Computed values

| Compound | Symmetry | Case | Functional | Remark | Result | experimental value |
|---|---|---|---|---|---|---|
| Ca2Ti7O16 | R-3 | Ca migration by the vacancy mechanism, charge: 2, path: the easiest | r2SCAN on a learned potential's paths | - | diffusion barrier 1.21 eV | - |
| cotunnite (Cl$_2$Pb) | - | - | HSE06+D3 | - | calculated E$_g$ 4.8 eV | band gap 4.86 eV (probably a direct gap, at an unstated temperature, from optical spectra, on microcrystals embedded in NaCl) |
| Cu$_2$InLaO$_4$ | #164 | +3% biaxial strain in (0001), no Poisson relaxation | DFT-PBEsol | - | minimum optical phonon frequency ω$_{min}$ at the Γ point (imaginary modes negative) 35.58 cm^-1 | - |
| Au$_5$NbPd$_6$ | #65 | - | DFT (r2SCAN) | - | Im ε$_{inter}$ at ħω = 0.5 eV 66; Im ε$_{inter}$ at ħω = 0.75 eV 47; Im ε$_{inter}$ at ħω = 1 eV 44; Im ε$_{inter}$ at ħω = 1.25 eV 42; Im ε$_{inter}$ at ħω = 1.5 eV 42; Im ε$_{inter}$ at ħω = 2 eV 33 | - |
| AgBa$_3$O$_6$Sb | #167 | - | DFT (r2SCAN) | - | wavenumber of the most intense infrared band 336 cm^-1; integrated intensity of the strongest infrared absorption band 1695 km/mol; sum of infrared (IR) band intensities 7052 km/mol; highest longitudinal-optic (LO) polar mode frequency 590 cm^-1 | - |
| Au$_2$InSb | #123 | - | RPA@r2SCAN | doubtful: it includes the strain energy of another functional's geometry | formation energy -0.1 eV atom⁻¹ | - |
| alpha-CdO$_4$S | - | at a pressure of 8 GPa | PET-OMAD-S (machine-learned potential) | - | G$_{Hill}$ 31.07 GPa; Hill Young's modulus E$_H$ 85.39 GPa; Voigt-Reuss-Hill Poisson ratio ν$_{VRH}$ 0.374; polycrystalline longitudinal elastic wave velocity v$_l$ 5.468 km s⁻¹; polycrystalline shear wave velocity 2.453 km s⁻¹; Debye temperature (elastic) 368.5 K | - |
| In4BP5 | I-4m2 | - | DFT-PBEsol | - | bulk modulus 76 GPa | - |
| GaGeI | #63 | - | r2SCAN+rVV10 | - | average Bader volume per Ga atom 19.0 Å^3; average Bader volume per Ge atom 24.9 Å^3; average Bader volume per I atom 45.8 Å^3 | - |
| vertical GaGeTe/MoSeS heterostructure of monolayers | - | - | HSE06 with r2SCAN's spin-orbit shift | - | calculated band gap E$_g$ of MoSeS 1.94 eV; calculated band gap E$_g$ of GaGeTe 1.58 eV | - |
| Y$_3$Ge$_5$ on InP(100) | - | - | r2SCAN with HSE06 band edges | this method failed a lab check: a barrier's change between two contacts on one III–V crystal; this method failed a lab check: a barrier's change between two nitrides or other such compounds on Si or Ge | electron injection barrier 0.52 eV; hole injection barrier 0.82 eV | - |
| O$_5$TeZr | #15 | hole carriers | r2SCAN + SOC | - | thermopower S with 1e+18 carriers/cm³ at 300 K 595 μV K⁻¹; thermopower S with 1e+19 carriers/cm³ at 300 K 398 μV K⁻¹; thermopower S with 1e+20 carriers/cm³ at 300 K 208 μV K⁻¹; thermopower S with 1e+21 carriers/cm³ at 300 K 66 μV K⁻¹ | - |
| PdRh$_2$Y$_5$ | #140 | - | DFT (r2SCAN) | - | Y-4d N(E$_F$) per eV per Y atom 0.94; Rh-4d N(E$_F$) per eV per Rh atom 0.23; Pd-4d N(E$_F$) per eV per Pd atom 0.15 | - |
| BaMg2(PO4)2 | R-3 | - | DD-r2SCANH with spin-orbit coupling | - | DD-r²SCANH E$_g$(min. direct) − E$_g$(fundamental) 0.00 eV | - |
| CdHg$_2$Te$_6$Zn$_3$ | #25 | - | DFT-PBEsol | - | bulk modulus 46 GPa | - |
| C$_4$NbZr$_3$ | #65 | - | DFT (r2SCAN) | - | ħω_p (intraband, unscreened) 5.05 eV; smallest principal value of unscreened ħω_p 4.99 eV; lowest plasmon frequency 16.55 eV; fraction of incident sunlight absorbed by an opaque specimen 54 %; visible light transmittance of a 10 nm film 32 %; spectral width of the indefinite-permittivity range 0.00 eV | - |
| CaMgO$_2$ | #59 | - | DFT (r2SCAN) | - | V/N 12 Å³ per atom | - |
| Sc4Al3Ge | Pmm2 | - | DFT (r2SCAN) | - | plasma frequency ω$_p$ 3.09 eV; √⟨v_F²⟩ 3.16 ×10⁵ m/s; ρ$_{0λ}$ product 17.0 ×10⁻¹⁶ Ω m²; smallest principal plasma frequency 2.42 eV; maximum Drude plasma frequency 4.02 eV; ρλ product along the best axis 10.4 ×10⁻¹⁶ Ω m² | - |
| FeTaMoO6 | P42nm, #102 | - | r2SCAN+U | - | vib. free energy (50 K) 67 meV atom⁻¹; vib. free energy (100 K) 65 meV atom⁻¹; vib. free energy (200 K) 56 meV atom⁻¹; vib. free energy (298 K) 40 meV atom⁻¹; vib. free energy (600 K) -46 meV atom⁻¹; vib. free energy (1000 K) -215 meV atom⁻¹ | - |
| O$_2$W | #136 | - | r2SCAN+U | - | mean onsite force constant of the tungsten atoms 453 N/m; mean onsite force constant of the oxygen atoms 222 N/m | - |
| CuGaSe$_2$(101) (I$\bar{4}$2d) with an Y$_3$Al$_5$O$_{12}$(110) (Ia$\bar{3}$d) overlayer | - | - | r2SCAN+rVV10 with HSE06 band edges | - | VBM of Y$_3$Al$_5$O$_{12}$ relative to CuGaSe$_2$ -3.01 eV; CBM of Y$_3$Al$_5$O$_{12}$ relative to CuGaSe$_2$ 1.87 eV | - |
| Ba$_2$Pt$_2$Sn | #71 | - | DFT (r2SCAN) | - | Im ε$_{inter}$ at ħω = 0.5 eV 37; Im ε$_{inter}$ at ħω = 0.75 eV 30; Im ε$_{inter}$ at ħω = 1 eV 18; Im ε$_{inter}$ at ħω = 1.25 eV 18; Im ε$_{inter}$ at ħω = 1.5 eV 11; Im ε$_{inter}$ at ħω = 2 eV 16 | - |
| AgBaBr$_6$ | #12 | - | PET-MAD-S 1.6 (machine-learned potential) | - | formation energy -1.1 eV atom⁻¹ | - |
| FePt | #51 | - | DFT (r2SCAN) | - | Fe-3d N(E$_F$) per eV per Fe atom 0.65; Pt-5d N(E$_F$) per eV per Pt atom 0.17 | - |
| wurtzite BeO | - | uniaxially strained by -2.4% along [1$\bar{1}$00] | r2SCAN+rVV10 | - | calculated E$_g$ 8.6 eV | unstrained BeO (wurtzite, P63mc): band gap 10.6 eV |
| Al$_2$Ba$_3$MoO$_9$ | #164 | - | DFT-PBEsol | - | G$_{Hill}$ 76.76 GPa; Hill Young's modulus E$_H$ 197.6 GPa; C$_{11}$ 303.4 GPa; C$_{12}$ 100.1 GPa; C$_{13}$ 64.42 GPa; C$_{33}$ 328.0 GPa | - |
| As$_2$Ca$_3$O$_8$ | #166 | electrons as charge carriers | HSE06 + SOC | - | largest ratio of power factor to scattering time at 300 K 2.7 ×10¹⁰ W/(m K² s); largest ratio of power factor to scattering time at 600 K 7.5 ×10¹⁰ W/(m K² s); largest ratio of power factor to scattering time at 900 K 13 ×10¹⁰ W/(m K² s) | - |
| ordered Mg$_{0.5}$Cd$_{0.25}$Zn$_{0.25}$Te | #121 | - | hybrid DFT (HSE06) | - | total energy with respect to the P$\bar{4}$m2-ordered phase -2.758 meV atom⁻¹ | - |
| B$_6$Lu$_2$Mg | #194 | - | DFT (r2SCAN) | - | calculated E$_g$ 0.0 eV | - |
| MgPd$_2$Sb | #123 | - | DFT (r2SCAN) | - | V/N 17 Å³ per atom | - |
| Cmcm ZrSi(010) on Fdd2 Sr3P4(010) | - | - | r2SCAN+rVV10 | - | smallest cross-interface atomic separation 2.32 Å; potential step due to the interface dipole 1.62 eV | - |
| O$_8$PuTlV$_2$ | #12 | - | DFT (r2SCAN) | - | absolute value of the spin moment μ$_S$ at the Pu site (SOC included) 2.61 μ_B; total spin magnetization with SOC 2.85 μB per formula unit | - |